Calculated properties

crystal & system & functional & remark & result & measured \\
\hline
glassy SiO (atomic ratio Si:O = 33.3:66.7) & substitutional vanadium on the Si site, ⟨…⟩ over sites & r²SCAN & the same calculation in HSE06 failed its lab check; a learned potential made the glass & transition level above valence band (+1/0) 2.15 eV; transition level above valence band (0/-1) 4.25 eV; transition level above valence band (-1/-2) 7.08 eV & - \\
cadmium germanium diphosphide chalcopyrite & - & PBEsol & - & volume 22.2 Å³/atom & volume = 22.15 Å³/atom (diffraction) \\